DFT results

Pt3Cu3Al2 (space group Pmmm, orthorhombic) was studied in r2SCAN meta-GGA, where its bare intraband plasma frequency ħω_p equals 4.84 eV, its unscreened plasma energy (minimum over polarisation directions) equals 3.81 eV, its lowest plasmon excitation energy equals 18.19 eV, its −Re(ε)/Im(ε) at a wavelength of 633 nm equals 0.43, its solar absorptance of an opaque sample equals 36 % and its fraction of daylight transmitted by a 10-nm-thick film equals 26 %.
A neutral Sr-site vacancy in SrAg2S2 (space group I4_1/amd, tetragonal) (30-atom cell, from the pure elements) was studied in r²SCAN+D3(BJ), where its defect formation enthalpy ΔH_f equals 7.3 eV.
Within HSE06 hybrid DFT, Sc2CrIrO8 (space group Cmmm, orthorhombic) is found to have a calculated minimum vertical gap between the valence and conduction bands of 1.06 eV.
Within r2SCAN meta-GGA, Ra3Si6O12N2 (space group P-3, trigonal) is found to have an electric field gradient V_zz at Si of -3.47 ×10²¹ V/m², a η_Q(Si) of 0.63, an electric field gradient V_zz at N of -3.53 ×10²¹ V/m², a η_Q(N) of 0.00, an absolute value of eQV_zz/h at the nitrogen nucleus of 1.74 MHz and a highest nuclear quadrupole resonance frequency of nitrogen of 1.31 MHz.
ZnGa2GeN4 (space group I-42m, tetragonal) (temperature: 300) was studied in Boltzmann equation in r²SCAN+rVV10, where its average lattice thermal conductivity at 300 K (r2SCAN+rVV10) equals 93.0 W/(m K), its worst-direction phonon thermal conductivity k_ph at 300 K (Boltzmann transport, r2SCAN) equals 91.68 W/(m K), its max/min LTC anisotropy at 300 K (DFT-r2SCAN + BTE) equals 1.04, its average phonon linewidth-to-frequency ratio at 300 K from the Boltzmann transport equation with r2SCAN equals 0.37 % and its proportion of κ_L due to wave-like phonon tunnelling at 300 K (Boltzmann equation, r2SCAN) equals 0.20 %.
TaW3S5Te3 (space group P3m1, trigonal) was studied in HSE06+D3(BJ), where its calculated energy band gap equals 0.0 eV.
the ZrTiO4(010) surface (space group P2/c, monoclinic) was studied in r2SCAN meta-GGA, where its E_surf equals 0.7 J/m^2.
Within r2SCAN meta-GGA, MgRuIrSn (space group F-43m, cubic) is found to have a ΔH_f of -0.3 eV/atom.
Within r²SCAN+rVV10, orthorhombic MgGeN2(100) grown on hexagonal ZnO(10-10), fit 2 is found to have an interfacial work of separation of 3.26 J/m^2, a shortest nearest-neighbor distance across the interface of 1.87 Å and a dipole potential step across the interface of -0.317 eV.
In2GaAuO6 (space group P-1, triclinic) was studied in r2SCAN meta-GGA, where its ΔH_f equals -1.4 eV/atom.
Ba3Zn2In (space group P4/mmm) was studied in r2SCAN meta-GGA, where its average volume per atom equals 36 Å³ per atom.
IrCuAu (space group P4/nmm, tetragonal) was studied in r2SCAN meta-GGA, where its electric field gradient V_zz at Cu equals 0.13 ×10²¹ V/m², its η_Q(Cu) equals 0.00, its absolute value of eQV_zz/h at the copper nucleus equals 0.693 MHz and its highest nuclear quadrupole resonance frequency of copper equals 0.346 MHz.
Within HSE06+SOC, SiGe (Ge content 40.625%)/SiGe (Ge content 62.5%), pseudomorphic on Si(001) is found to have a conduction band offset E_c(Si0.375Ge0.625) − E_c(Si0.59375Ge0.40625) of 0.090 eV, a valence band offset E_v(Si0.59375Ge0.40625) − E_v(Si0.375Ge0.625) of -0.229 eV, a calculated bandgap of Si0.59375Ge0.40625 of 0.831 eV and a calculated bandgap of Si0.375Ge0.625 of 0.693 eV.
Within r²SCAN+rVV10, C10H10N2 (space group P2_1, monoclinic) is found to have an average volume per atom of 9 Å³ per atom. Measurements on it find a volume of 9.71 Å³/atom (200 K, diffraction).
Y4Ni4Ga (space group C2/m, monoclinic) was studied in r2SCAN meta-GGA (remark: metallic, and in good metals electrons carry most of the heat), where its B/G ratio equals 3.97, its longitudinal sound velocity v_L equals 4.34 km s⁻¹, its v_t equals 1.88 km s⁻¹, its Debye sound velocity v_D equals 2.13 km s⁻¹, its Θ_D equals 237 K and its glass limit of κ_lat equals 0.63 W/(m K).
Electrons in HgZn3S4 (space group Pmn21) was studied in HSE06+SOC, where its 300 K Seebeck coefficient when doped to 1e+18 carriers per cubic centimeter equals -282 μV K⁻¹, its 300 K Seebeck coefficient when doped to 1e+19 carriers per cubic centimeter equals -113 μV K⁻¹ and its 300 K Seebeck coefficient when doped to 1e+20 carriers per cubic centimeter equals -29 μV K⁻¹.
Within r2SCAN meta-GGA, BaIn3Ga (space group I4mm, tetragonal) is found to have an average Bader volume per Ba atom of 29.2 Å3, an average Bader volume per In atom of 28.8 Å3 and an average Bader volume per Ga atom of 24.9 Å3.
Ca3LaCr2Ti2O12 (space group P1, triclinic) was studied in r²SCAN+U, where its shear modulus μ equals 107 GPa and its E-modulus equals 269 GPa.
CsMnTiS3 (space group P-1) was studied in r2SCAN meta-GGA, where its ΔH_f equals -1.4 eV/atom.
V2O5 (space group P-1, triclinic) was studied in GW (G0W0 from HSE06), where its calculated lowest direct band-gap energy E_dir equals 4.551 eV. In the lab, V2O5 (Pmmn) shows a smallest direct gap of 2.3 eV (powder, diffuse reflectance).
Be2Zn3S4Se (space group I-4m2) (+2.4% shear strain between [100] and [001]) was studied in DFT (PBEsol), where its softest optical mode frequency at q = 0 (negative if unstable) equals 71.96 cm^-1, its average high-frequency dielectric constant equals 5.972 and its n_∞ (orientational average) equals 2.444.
Within r2SCAN meta-GGA, SrMgAu5 (space group I-4m2, tetragonal) is found to have a first-neighbor distance r(Mg–Au) of 2.71 Å, a nearest-neighbour spacing d(Au–Au) of 2.83 Å and a first-neighbor distance r(Sr–Au) of 3.11 Å.
Ba3InRh2O9 (space group P6_3/mmc, hexagonal) was studied in r2SCAN meta-GGA, where its ΔE_hull equals 0.0 meV atom⁻¹, its cohesive energy per atom equals 4.98 eV/atom and its crystal density equals 6.88 g/cm3.
BiInSe2 (space group R3m, rhombohedral) was studied in r²SCAN+rVV10, where its ab-plane effective electron mass equals 0.32 mₑ and its conduction-band effective mass along c equals 0.18 mₑ.
Within HSE06 hybrid DFT, SrGeSe3 (space group C2/m) is found to have a calculated energy band gap of 2.0 eV.
Within r2SCAN meta-GGA, Si5Se6 (space group F-43m) is found to have a net spin moment of 0.0 Bohr magnetons per atom.
Within r²SCAN+rVV10, Ag(111)/VC(110) is found to have an interfacial work of separation of 2.45 J/m^2, a min(W_sep, 2γ_metal) of 2.45 J/m^2, a contact angle of 12.7 deg and a metal–substrate distance of 2.08 Å.
RhCu3Ga3 (space group P6_3/m, hexagonal) was studied in r2SCAN meta-GGA, where its electric field gradient V_zz at Ga equals -2.73 ×10²¹ V/m², its η_Q(Ga) equals 0.87, its absolute value of eQV_zz/h at the gallium nucleus equals 11.3 MHz and its highest nuclear quadrupole resonance frequency of gallium equals 6.31 MHz.
Ni5GeAs2 (space group Immm) was studied in r2SCAN meta-GGA, where its spectral extent of optical hyperbolicity equals 0.00 eV and its mean interband ε″ (800–2500 nm) equals 45.
Y8Si5As (space group I-4) was studied in r2SCAN meta-GGA, where its electronic density of states at the Fermi level N(E_F) equals 0.76 per eV per atom.
Within r2SCAN meta-GGA, MgZnPdO4 (space group Imma, orthorhombic) (at 300 K) is found to have an a-axis lattice thermal conductivity of 22 W/(m K), a κ_ph ∥ b of 32 W/(m K) and a LTC along the c-axis of 25 W/(m K).
Within HSE06 hybrid DFT, C4H6MnO5 (space group Pna2_1, orthorhombic) is found to have a largest absolute integrated magnetization in any Mn atomic sphere of 4.22 Bohr magnetons.